- orthorhombic Ni3As2O8 in Cmce: r²SCAN+U, at 300 K with vibrations volume at 300 K with vibrations by r2SCAN+U 10.63 Å³ per atom; vs experimental value: volume = 10.51 Å³/atom (diffraction)